First-principles data

HISS predicts that orthorhombic Mn2 Ni4 Pd1 Pt1 (space group Pmmm) ((001) in-plane biaxial strain of +1.5%) has a DOS within ~0.2 eV of E$_F$ of 0.213 states/eV per atom, a spin polarisation in the vicinity of the Fermi level of -25.34 % and a largest single-site spin moment (m$_{max}$) of 4.456 μ_B.

r2SCAN+rVV10 predicts that Pt3AlO8 (space group R-3m) has a Pt atomic magnetic moment μ(Pt) of 0.12 μ_B.

r²SCAN predicts that orthorhombic Hf1 Ru2 Si1 (space group Cmcm) has a Fermi-level density of states g(E$_F$) in the presence of SOC of 0.57 per eV per atom and a spin-orbit-corrected cohesive energy E$_{coh}$ of 6.48 eV atom⁻¹.

r2SCAN + SOC predicts that holes in ZnGeF6 (space group R-3) (remark: The holes are so heavy that they may hop rather than move in bands, which the calculation assumes) has a S (900 K, doping 1e+18 cm⁻³) of 923 μV/K, a S (900 K, doping 1e+19 cm⁻³) of 724 μV/K, a S (900 K, doping 1e+20 cm⁻³) of 526 μV/K and a S (900 K, doping 1e+21 cm⁻³) of 326 μV/K.

GGA-PBEsol gives orthorhombic Cd2 In1 K1 S2 Se2 (space group Fmm2) an electron band mass of 0.14 m_e.

r2SCAN + SOC gives holes in monoclinic Bi1 Se2 (space group C2/m) (remark: The undoped crystal's own electrons and holes change the coefficient by 10 μV/K or more up to 10¹⁹ per cm³ at 600 K and up to 10²⁰ at 900 K, and the second set's often at heavier doping and lower temperature too. Those values, of which some even have their sign reversed, hang on the gap, and on giving electrons and holes the same relaxation time. r2SCAN usually makes a gap too narrow. HSE06 gives these bands a gap of 0.45 eV) a S (900 K, doping 1e+18 cm⁻³) of -28 μV/K, a S (900 K, doping 1e+19 cm⁻³) of 79 μV/K, a S (900 K, doping 1e+20 cm⁻³) of 290 μV/K and a S (900 K, doping 1e+21 cm⁻³) of 138 μV/K.

r2SCAN with HSE06 band edges predicts that NbGa$_3$ in contact with SiGe(100) (remark: this method failed its lab check) has an electron injection barrier of 0.59 eV and a hole injection barrier of 0.44 eV.

PET-OMat-S (machine-learned potential) predicts that Fe8Al (space group I4/mmm) has a wavenumber of the lowest-lying optical phonon at the Brillouin zone centre (negative if imaginary) of 127.1 cm⁻¹.

r²SCAN gives tetragonal ordered FeGa$_{0.5}$Al$_{0.5}$ (space group P4/mmm) a shear modulus of elasticity of 81.5 GPa, an elastic modulus of 205 GPa, a lateral contraction ratio ν of 0.26, a theoretical density of 6.75 g cm⁻³, a bulk modulus (K) of 142 GPa and an A^U of 1.4.

WC gives orthorhombic ordered ZnSe$_{0.25}$Te$_{0.75}$ (space group Cmmm) an atomic volume of 22.0 Å^3/atom.

r²SCAN predicts that tetragonal Cu1 Fe1 Rh1 S4 (space group P4$_1$22) has a S 3p electron count per atom (filled states) of 4.6 and a centre of gravity of the occupied S 3p states with respect to the top of the valence band of -4.03 eV.

r²SCAN predicts that ScZr2Fe (space group Imm2) has a total magnetic moment per atom of 0.00 Bohr magnetons per atom.

PBE0 predicts that InAl5SbAs5 (space group P3m1) (at 4 GPa) has a calculated electronic band gap of 2.00 eV.

r²SCAN gives monoclinic As3 Ca1 Fe5 (space group P2$_1$/m) a ρλ along the worst axis of 45.8 ×10⁻¹⁶ Ω m² and a current spin polarization of 32 %.

r²SCAN gives tetragonal Au3 Si1 Sr1 (space group I4mm) an average Bader volume of Sr of 18.3 Å^3, an average Bader volume of Au of 25.0 Å^3 and an average Bader volume of Si of 13.1 Å^3.

r2SCAN+rVV10 predicts that In2SnAs3 (space group Imm2) has a ρλ along the worst axis of 148 ×10⁻¹⁶ Ω m².

r²SCAN gives tetragonal Rh4 Sn6 Zr1 (space group I$\bar{4}$2m) a formation energy from the elements of -0.46 eV atom⁻¹.

r²SCAN predicts that the (110) surface of Mn2Pt5Ga (space group Cmmm) has a WF of 4.68 eV.

r²SCAN predicts that cubic Ag1 Ca2 Rh1 (space group Fm$\bar{3}$m) has a shear modulus of elasticity of 23.5 GPa, an elastic modulus of 62.1 GPa, a lateral contraction ratio ν of 0.32, a theoretical density of 5.51 g cm⁻³, a bulk modulus (K) of 58.6 GPa and an A^U of 0.37.

the study of a defect in DD-RSH-CAM (with r2SCAN's lattice and size correction) predicts that Mg at an interstitial site ($\mathrm{Mg_{i}}$) in tetragonal As4 Ga2 Si1 Zn1 (space group I$\bar{4}$2m) has a DD-RSH-CAM donor transition level below the conduction band minimum of 0.18 eV and a depth of the deepest CTL from the closest band edge (DD-RSH-CAM functional) of 0.36 eV.

PBEsol + SOC predicts that hexagonal C1 Sc1 Sn1 Zr1 (space group P6$_3$mc) has a superconducting transition temperature for μ* = 0.10 of 0.00 K and a superconducting transition temperature for μ* = 0.16 of 0.00 K.

r2SCAN+U gives monoclinic Fe2 K4 O5 (space group P2$_1$/c) (temperature: 300 K) a κ$_L$ along a of 1.8 W/(m·K), a LTC along the b-axis of 2.1 W/(m·K) and a κ$_{lat}$ (c axis) of 2.0 W/(m·K).

r2SCAN shifted to the HSE06 gap gives monoclinic Al13 S21 Tl3 (space group Cm) a refractive index n (λ → ∞) of 2.18, an electronic dielectric constant of 4.75, an index of refraction n for 589 nm light of 2.26, a Δn(λ → ∞) of 0.012, a Δn(589 nm) of 0.014 and an Abbe number of 21.

MACE-MPA-0 (machine-learned potential) gives rhombohedral Br2 Cs1 I1 (space group R$\bar{3}$m) a bulk modulus B$_0$ of 11 GPa.

HSE predicts that the Ga vacancy (VGa) in cubic ordered In$_{0.75}$Ga$_{0.25}$P (space group P$\bar{4}$3m) has a (1+/3+) level relative to the valence band maximum of 0.36 eV, a (1+/3+) level's depth below the conduction band minimum of 1.21 eV, a (3−/1+) level relative to the valence band maximum of 1.12 eV and a (3−/1+) level's depth below the conduction band minimum of 0.45 eV.

r²SCAN predicts that orthorhombic Ca2 Cu2 Ga1 (space group Immm) has a shear modulus of elasticity of 28.7 GPa, an elastic modulus of 73.4 GPa, a lateral contraction ratio ν of 0.28, a theoretical density of 4.49 g cm⁻³, a bulk modulus (K) of 54.2 GPa and an A^U of 0.82.

r²SCAN predicts that HgSO4 (space group Pmn21) has an atomic volume of 12.8 Å^3/atom. As measured, HgSO4 (Pmn21) has a volume of 12.59 Å³/atom (diffraction).

r²SCAN predicts that tetragonal Au1 Nb1 Ti2 (space group P4/mmm) has a DOS within ~0.2 eV of E$_F$ of 1.037 states/eV per atom and an average v$_F$ of 3.403 10⁵ m/s.

r²SCAN predicts that tetragonal Se2 Sn1 (space group I$\bar{4}$2d) has a total magnetic moment per atom of 0.00 Bohr magnetons per atom.

r2SCAN+U shifted to the HSE06 gap predicts that NaMnVO4 (space group Cmcm) has a refractive index n (λ → ∞) of 2.01, an electronic dielectric constant of 4.05, an index of refraction n for 589 nm light of 2.09, a Δn(λ → ∞) of 0.087, a Δn(589 nm) of 0.108 and an Abbe number of 18.

LDA predicts that the (001) surface of SrGeN2 (space group P21/c) (13.1 Å film) has a surface ionization potential (IP) of 3.54 eV.

r2SCAN + SOC gives ZrSe3 (space group P21/m) (remark: The undoped crystal's own electrons and holes change the coefficient by 10 μV/K or more up to 10¹⁸ per cm³ at 600 K and up to 10¹⁹ at 900 K, and the second set's often at heavier doping and lower temperature too. Those values, of which some even have their sign reversed, hang on the gap, and on giving electrons and holes the same relaxation time. r2SCAN usually makes a gap too narrow. HSE06 gives these bands a gap of 0.93 eV) a σ/τ in the direction of maximum conductivity at zero doping and T = 300 K of 0.00016 ×10¹⁸ per Ω m s, a σ/τ in the direction of maximum conductivity at zero doping and T = 600 K of 0.12 ×10¹⁸ per Ω m s, a σ/τ in the direction of maximum conductivity at zero doping and T = 900 K of 1.4 ×10¹⁸ per Ω m s, an undoped electrical conductivity over relaxation time along the second principal axis at 300 K of 9.1e-05 ×10¹⁸ per Ω m s, an undoped electrical conductivity over relaxation time along the second principal axis at 600 K of 0.054 ×10¹⁸ per Ω m s and an undoped electrical conductivity over relaxation time along the second principal axis at 900 K of 0.54 ×10¹⁸ per Ω m s.